Computed values

At the r2SCAN level, Y₂PdGa₂ (P4/mbm) shows an electrons per atom (filled shells, Y 4d) of 2.0, a band centre from the Fermi level (filled shells, Y 4d) of -1.87 eV, an electrons per atom (filled shells, Pd 4d) of 9.2, a band centre from the Fermi level (filled shells, Pd 4d) of -2.94 eV, an electrons per atom (filled shells, Ga 4s) of 1.1 and a band centre from the Fermi level (filled shells, Ga 4s) of -6.35 eV.
Measurements on Fe3Si (Fm-3m) find a = 5.655 Å (BiF3 type (D03)). According to AM05, gupeiite (Fe₃Si) has a lattice constant a of 5.522 Å.
According to PBEsol, a sheet of In2SeS (remark: doubtful) has a hole mass (harmonic mean over directions) of 3.904 m_e.
At the r²SCAN+rVV10 level, NaCeSeS (R3m) shows a hole mass (in the ab plane) of 22 m_e.
At the r2SCAN level, TaV₂Sn (P4/mmm) shows a permittivity at 633 nm (ε1) of 7.3 and a permittivity at 633 nm (ε2) of 29.
At the PBEsol level, Ag₄Tl₄S₆TeSe (P1) (+3.6% uniaxial strain parallel to [001]) shows an energy relative to the unstrained cell of 4.202 meV/atom and a uniaxial stress, positive in tension of 1.447 GPa.
At the PBEsol level, the (010) surface of Mg2Zn3SSe4 (Cm) (8.1 Å film) shows a calculated smallest direct gap of 2.330 eV.
According to r2SCAN, Ti₂Cr₄Si₃C₃ (C2/c) has a net moment of 0.00 μB/atom.
Measurements on YVO3 (perovskite, Pnma) find a band gap of 1.7 eV (single crystal, RIXS at O K edge). At the HSE06 level, YVO₃ (Imma) shows a calculated least direct gap of 2.71 eV.
According to r2SCAN, TiRhAu4 (Cm) has an energy of formation of -0.24 eV/atom.
According to r2SCAN, perovskite LaLuO₃ has a lattice constant a of 6.009 Å, a lattice constant b of 8.372 Å, a lattice constant c of 5.818 Å, a density of 8.213 g/cm³, a mean distance to the nearest neighbour of 2.238 Å and a shortest distance from O to its first shell of neighbours of 2.198 Å.
At the r2SCAN level, CrAu3 (Pmmn) shows a field gradient Vzz (Cr) of 0.26 ×10²¹ V/m², a field gradient's asymmetry (Cr) of 0.65, a quadrupole coupling size (Cr) of 0.925 MHz and a highest NQR line (Cr) of 0.495 MHz.
Experiment gives AuCl (I41/amd) a density of 7.6 g/cm³. At the r²SCAN+rVV10 level, AuCl (I4₁/amd) shows a shear modulus of 4.1 GPa, a Young's modulus of 11.6 GPa, a Poisson ratio of 0.42, a density of 7.95 g/cm³, a hydrostatic bulk modulus of 22.6 GPa and a universal anisotropy index of 3.0.
According to r2SCAN, LaSi₁₀ (P6₃/mmc) has an interband ε2 (3 eV) of 27 and an interband ε2 (5 eV) of 8.9.
According to r²SCAN with HSE06 band edges, a substitutional silicon impurity at the antimony site in Ba₂LaSbO₆ (R-3) has a zero phonon line (electron capture at charge 0) of 4.26 eV, a relaxation energy (electron capture at charge 0) of 1.25 eV, a mean phonon energy (electron capture at charge 0) of 60 meV, a lower bound on the Huang Rhys factor (electron capture at charge 0) of 20.8, a classical barrier to nonradiative capture (electron capture at charge 0) of 1.81 eV and an emission peak if radiative (electron capture at charge 0) of 3.01 eV.
According to r2SCAN, Gd₅Si₃ (P6₃/mcm) has a net moment of 4.75 μB/atom.
According to rVV10, a 2D sheet of SrH₂S₂ has an electron affinity of 1.64 eV.
According to r²SCAN+rVV10, C₁₈H₈Ag₃N₃O₃ (C2/c) has a mean Bader charge (Ag) of 0.57 e, a mean Bader charge (C) of 0.05 e, a mean Bader charge (O) of -0.57 e and a mean Bader charge (N) of -0.58 e.
According to HSE06, a random alloy of GdV0.5Ti0.5O3 (Pnma) has a calculated band gap of 1.09 eV.
According to PBEsol, MgTiCuZn (F-43m) (+2% (110) biaxial strain) has a density of states within about 0.2 eV of the Fermi level of 0.542 states/eV per atom, a mean Fermi velocity of 4.067 10⁵ m/s, an energy relative to the unstrained cell of 7.910 meV/atom and a mean in-plane stress, positive in tension of 4.058 GPa.
According to r²SCAN+rVV10, a substitutional lead impurity at the silver site (site 3 of 4) in Pt₃Ag₂ (P1) (1 of 12 replaced) has a density of states within about 0.4 eV of the Fermi level of 0.699 states/eV per atom.
According to r²SCAN+rVV10, the SnO₂(100)/Ca₂SnO₄(101) interface, coincidence cell 2 has a work of separation of 1.39 J/m², a shortest distance across of 2.06 Å and an interface dipole of 2.14 eV.
According to r²SCAN+U, CrVMoO7 (P-1) (at 600 K) has a frequency below which heat is carried in 100 nm grains (90%) of 458 cm-1.
According to r2SCAN, W2IrB2 (P4/mbm) has a nearest neighbours (B–B) of 1.80 Å, a nearest neighbours (Ir–B) of 2.22 Å and a nearest neighbours (W–B) of 2.45 Å.